Simulation summary

Within HSE, Mg14NiCoO16 [Pmmm, orthorhombic] is found to have a computed energy band gap of 4.62 eV.

Within r²SCAN, MgCu4Au [F-43m, cubic] is found to have a copper 3d occupation number per atom of 9.8, a copper 3d band centre (filled states only, Fermi level at zero) of -3.02 eV, a gold 5d occupation number per atom of 9.8 and a gold 5d band centre (filled states only, Fermi level at zero) of -4.89 eV.

Within r²SCAN, ThAg2P2 [P-3m1, trigonal] (T = 300 K) is found to have a lattice thermal conductivity κL of an individual 100 nm crystallite along the a axis of 2.3 W/m-K, a κL ∥ b (within one 100 nm grain) of 2.3 W/m-K and a phonon thermal conductivity in the c direction inside one 100 nm grain of 1.7 W/m-K.

Within r2SCAN+rVV10, CuZr3N [Pmmm] is found to have a volume per atom of 17.0 Å³ per atom.

HfO2 [C2/m, monoclinic] was studied in r²SCAN, where its minimum optical phonon frequency ω_min at the Γ point (imaginary modes negative) equals 77.19 cm⁻¹, its average lattice thermal conductivity at 300 K equals 10.52 W/m-K and its κl,avg (300 K, no isotope scattering) equals 10.55 W/m-K. As measured, HfO2 (monoclinic, P21/c) has a thermal conductivity of 1.14 W/(m K).

Within HSE06 + spin-orbit coupling, free holes in Li2Pt(OH)6 [P-3, trigonal] (remark: The holes are so heavy that they may hop rather than move in bands, which the calculation assumes) is found to have a Seebeck coefficient (1e+18 cm⁻³ doping, 900 K) of 846 μV K⁻¹, a Seebeck coefficient (1e+19 cm⁻³ doping, 900 K) of 648 μV K⁻¹, a Seebeck coefficient (1e+20 cm⁻³ doping, 900 K) of 449 μV K⁻¹ and a Seebeck coefficient (1e+21 cm⁻³ doping, 900 K) of 247 μV K⁻¹.

Within HSE, a Sc-for-Si substitution next to the Si vacancy (Sc(Si)–V(Si)) in 4H-SiC (remark: Sc_Si–v_Si(-4) may not be converged; Sc_Si–v_Si can rearrange into a lower defect; v_Si(-4) may not be converged; v_Si can rearrange into a lower defect) is found to have an association energy (EF at the CBM, > 0 is attractive) of -0.93 eV.

TiVS3 [R-3] was studied in r²SCAN, where its energy above the convex hull equals 39 meV/atom, its E_coh equals 5.07 eV atom⁻¹ and its crystal density equals 3.66 g cm⁻³.

La3Cu4Sn4 [Immm, orthorhombic] was studied in r²SCAN, where its reflectivity for light of wavelength 450 nm equals 51 %, its reflectivity for light of wavelength 550 nm equals 50 %, its reflectivity for light of wavelength 633 nm equals 50 % and its reflectivity for light of wavelength 650 nm equals 49 %.

Within r²SCAN, AgGa5S8 [P-42m] is found to have a r2SCAN phonon thermal conductivity in the a direction at 300 K from Boltzmann transport theory of 5.30 W/m-K, a lattice thermal cond. κ_latt ∥ b (T = 300 K, r2SCAN, Boltzmann eq.) of 5.30 W/m-K, a c-axis phonon thermal conductivity κph at T = 300 K (Boltzmann transport equation, r²SCAN meta-GGA) of 1.36 W/m-K, a MFP below which phonons contribute 50% of κ_lat at 300 K (r²SCAN, BTE) of 30.3 nm, an isotope-pure κph at T = 300 K, averaged over directions (BTE, r2SCAN) of 4.04 W/m-K and a four-phonon scattering rate of heat-carrying phonons normalized to their total rate at 300 K (Boltzmann equation, r2SCAN functional) of 14.3 %.

HfZrS4 [P2/m] (-2% uniaxial strain along [010]) was studied in rVV10, where its minimum optical phonon frequency ω_min at the Γ point (imaginary modes negative) equals 20.78 cm⁻¹.

Within r²SCAN, B2 YS is found to have a width of the photon-energy interval showing hyperbolic behaviour of 0.00 eV, a chroma C* of 13, a CIELAB lightness of 50, a CIE a* of 9, a b* color value (+ yellow, − blue) of 9 and a minimum plasma frequency over polarization directions of 4.61 eV.

Sr2YbReO6 [Fm-3m, cubic] was studied in r²SCAN, where its minimum rhenium–oxygen bond distance d_min equals 1.93 Å, its minimum ytterbium–oxygen bond distance d_min equals 2.17 Å and its minimum strontium–oxygen bond distance d_min equals 2.91 Å.

C12H8N6O2S [C2/c, monoclinic] was studied in r2SCAN+rVV10, where its carbon 2p occupation number per atom equals 2.8, its occupied C 2p band center relative to the valence band maximum equals -4.39 eV, its hydrogen 1s occupation number per atom equals 0.7, its occupied H 1s band center relative to the valence band maximum equals -5.28 eV, its oxygen 2p occupation number per atom equals 4.7 and its occupied O 2p band center relative to the valence band maximum equals -4.17 eV.

LaAu(CO3)2 [C2/c] was studied in r²SCAN, where its computed energy band gap equals 4.22 eV.

Within r²SCAN, Eu2Sn2O7 [Fd-3m] is found to have a B0 of 175 GPa.

Within HSE, Ba2Sr2Ti2Se7S [P1, triclinic] is found to have a maximum zone-centre vibrational frequency of the computational cell of 446.6 cm⁻¹ and a formation energy referenced to the P21/m phases of BaSrTiS4 and BaSrTiSe4 of -1.637 meV/atom.

Within HSE, RbCdInBr6 [P312] is found to have a computed direct gap Eg^dir of 3.91 eV, a computed band gap with SOC of 3.74 eV and a computed min. direct gap (incl. SOC) of 3.76 eV.

Within r²SCAN, Be2Ge2AsP3 [C2, monoclinic] is found to have a constant-volume specific heat (Cv, 298 K) of 0.484 J g⁻¹ K⁻¹.

VSbO2F6 [P-1, triclinic] was studied in r2SCAN+rVV10 shifted to the HSE06 gap, where its n(0) equals 1.74, its clamped-ion dielectric permittivity ε(∞) equals 3.02, its index of refraction at 589 nm equals 1.77, its optical anisotropy Δn in the long-wavelength limit equals 0.108, its birefringence value (Δn) at λ = 589 nm equals 0.127 and its νd equals 29.

Within HSE06 + spin-orbit coupling, Cu2GaAlTe4 [I-4, tetragonal] is found to have an intrinsic a-axis conductivity per unit relaxation time (σa/τ) at T = 900 K of 0.0011 ×10¹⁸ per Ω m s and an intrinsic c-axis conductivity per unit relaxation time (σc/τ) at T = 900 K of 0.0010 ×10¹⁸ per Ω m s.

The (110) surface of MoGeO4 [I41md] (4.5 Å film) was studied in r²SCAN, where its average nearest-neighbor distance equals 1.810 Å, its film thickness (nucleus to nucleus) equals 4.904 Å and its minimum distance between any two atoms equals 1.700 Å.

LiTlCl2 [Cmcm] (-3% biaxial strain in the (010) plane) was studied in HSE, where its computed smallest valence-to-conduction band gap at the same k-point equals 4.531 eV.

Within GGA-PBEsol, Y2Cr2CoAl [C2/m, monoclinic] (remark: doubtful: the cell and its end members may not have kept one structure) is found to have a formation energy referenced to the R-3m phases of Y2Cr3Al and Y2Co3Al of 6.805 meV/atom.

ZrNiB4 [Cmmm, orthorhombic] was studied in r²SCAN, where its volume per atom equals 8.9 Å³ per atom.

Within r2SCAN+rVV10, monoclinic GeAs is found to have an effective electron mass in the b direction of 0.12 m_e, an electron effective mass at 24° from the normal to the bc plane of 0.13 m_e and an effective mass mn* for electrons 24° away from the c axis of 0.34 m_e. When it is measured, the electron mass is 0.55 m_e (single crystal, heavy holes, 120 K, time-resolved ARPES).

RbNaAsS3 [C2/m] was studied in HSE, where its computed energy band gap equals 2.51 eV.

Sc2RuSi2 [C2/m, monoclinic] (spin-orbit: if heavy) was studied in r2SCAN with the coupling to phonons, where its Sommerfeld coefficient γ (r2SCAN, SOC-corrected where applicable) equals 10.32 mJ/(mol K²).

Within PET-OMat-S+D3(BJ) (machine-learned potential), CoGa2Se4 [I-42m, tetragonal] (biaxial ε∥ = -0.75%, (001) plane) is found to have a maximum zone-centre vibrational frequency of the computational cell of 278.5 cm⁻¹, a ΔE vs. the undeformed cell of 0.603 meV/atom and a mean in-plane stress (negative in compression) of -0.543 GPa.

Within r²SCAN, the (120) surface of CaMgGeO4 [Pnma] is found to have a specific surface energy of 1.23 J m-2.

A random solid solution of InxCo1−xSb (x = 0.875) [F-43m, cubic] was studied in r2SCAN+rVV10, where its heat of mixing equals 14.6 meV/atom, its symmetric Margules parameter W equals 0.267 eV per shared site, its crystal density equals 5.74 g cm⁻³ and its volume in excess of the Vegard's law prediction equals 0.4 %.

Within GGA-PBEsol, MnFe3B4 [Pmm2, orthorhombic] is found to have a resistivity ρ at 300 K of 36.0 micro-ohm cm.